Simulation summary

We ran r²SCAN on Zn2SiO4 phase II and found that its position of the strongest Raman peak is 859 cm⁻¹, its percentage of the total Raman spectral area in the strongest line is 62, its absolute Raman scattering efficiency of the strongest line is 32 ×10⁻⁹ per cm per sr, its Raman scattering efficiency dS/dΩ summed over all modes is 52 ×10⁻⁹ per cm per sr and its isotropic average of the electronic dielectric tensor is 3.22.
We ran r2SCAN + spin-orbit coupling on MnFeIrAl in #216 and found that its orbital magnetic moment of iridium with spins along [110] is -0.004 μB.
We ran r2SCAN+rVV10 on MnPS3 in #12 and found that its mean force-constant self-term for Mn is 68 N/m, its mean force-constant self-term for P is 380 N/m and its mean force-constant self-term for S is 153 N/m.
We ran r2SCAN+U and HSE06 on YBi3Cr4O12 in #6 and found that its highest longitudinal piezoelectric constant e is 0.87 C/m2, its effective d_33 along the optimum direction is 4.1 pC/N, its maximum piezoelectric strain constant in shear is 9.9 pC/N, its absolute hydrostatic piezoelectric constant d_h is 1.2 pC/N, its maximum g_33 over all directions is 9.6 mV m/N and its maximum thickness-mode electromechanical coupling coefficient k_t² is 0.5 %.
When PaRu3B in Pm-3m is calculated with r²SCAN, the bulk modulus B is 250 GPa.
We ran r2SCAN+rVV10 on Bi8Te in #62 (wavelength: 633, thickness: 10) and found that its lowest of the three principal plasma energies is 0.43 eV, its middle principal plasma frequency normalised by the highest is 0.88, its optical reflectivity at a wavelength of 633 nm is 80 %, its localized surface plasmon resonance quality factor −ε_1/ε_2 at 633 nm is 0.77, its lightness in CIE L*a*b* colour space is 92 and its colour coordinate a* is 0.00.
When Ba3CuAg in #12 is calculated with r2SCAN+rVV10, the net spin moment is 0.05 μ_B/atom.
When CoAgCu2Al6 in #156 is calculated with PET-OMat-S (machine-learned potential) (remark: without LO-TO splitting), the maximum zone-center phonon frequency (no LO-TO splitting) is 352 cm⁻¹.
We ran r²SCAN on Ta4ZnGeC2 in #187 and found that its interband part of Im ε(ω) at a photon energy of 3 eV is 15 and its interband part of Im ε(ω) at a photon energy of 5 eV is 9.7.
When Mg4ZnS2Te2Se in #8 is calculated with MACE-MPA-0 (machine-learned potential), the bulk modulus B is 45 GPa.
When ScIn2SiO2 in #15 (under 1 GPa pressure) is calculated with GGA-PBEsol, the calculated VBM–CBM gap is 0.00 eV.
When C5H9N2O8Y in #20 is calculated with r2SCAN+rVV10, the electron band mass is 6.30 m₀.
We ran r²SCAN on Mn2CoB2 in Cmmm and found that its E_f is -0.37 eV atom⁻¹.
In experiments on Zn2Mn3O8 (ordered spinel), the density is 5.06 g/cm³ (X-ray density). We ran r2SCAN+U on Zn2Mn3O8 in #31 and found that its energy above the convex hull is 0.0 meV atom⁻¹ and its density is 5.33 g/cm³.
When PbGeSTe in #8 is calculated with r²SCAN, the electron band mass is 0.21 m₀.
When RhPtGaAl in #99 is calculated with r²SCAN, the calculated VBM–CBM gap is 0.00 eV.
Experimentally, SrAl2Si2O8 (C2/c) has a bulk modulus of 84 GPa (monoclinic feldspar, single crystal, single-crystal XRD in diamond-anvil cell). When SrAl2Si2O8 in #15 is calculated with r2SCAN+rVV10, the bulk modulus B is 92 GPa.
We ran HSE on RbSrBr3 in #62 and found that its calculated VBM–CBM gap is 5.73 eV.
When Fddd TiSi2(010) on Im-3m Mo(110) is calculated with r2SCAN+rVV10, the interface separation energy is 4.23 J m-2, the minimum distance across the interface d_min is 2.40 Å and the contact potential is -0.25 eV.
We ran r²SCAN on the (11-20) facet of Lu6FeSb2 in #189 (Lu termination above 2 Lu) and found that its work function is 3.13 eV.
When Sr2EuBiO6 in #148 is calculated with r²SCAN, the energy above the convex hull is 16 meV atom⁻¹, the cohesive energy E_c is 4.96 eV atom⁻¹, the density is 6.84 g/cm³ and the spin-orbit-corrected formation energy per atom is -2.416 eV atom⁻¹.
When a neutral As vacancy (V_As) in Mg4As3 in #220 (56-atom supercell, Mg-rich conditions) is calculated with optB88-vdW (remark: doubtful: it includes the strain energy of another functional's geometry), the E_form is -1.32 eV.
When GaAl2BN4 in #82 (under 8 GPa pressure) is calculated with GGA-PBEsol, the lowest zone-center optical phonon frequency (negative if imaginary) is 286.3 cm⁻¹, the average κ_L at 300 K is 84.53 W m⁻¹ K⁻¹, the κ_L perpendicular to c at 300 K is 87.67 W m⁻¹ K⁻¹, the lattice thermal conductivity κ_L along c at 300 K is 78.26 W m⁻¹ K⁻¹ and the average lattice thermal conductivity of the isotopically pure crystal at 300 K is 90.56 W m⁻¹ K⁻¹.
We ran HSE on K3AgHf3S8 in #166 and found that its calculated VBM–CBM gap is 1.00 eV.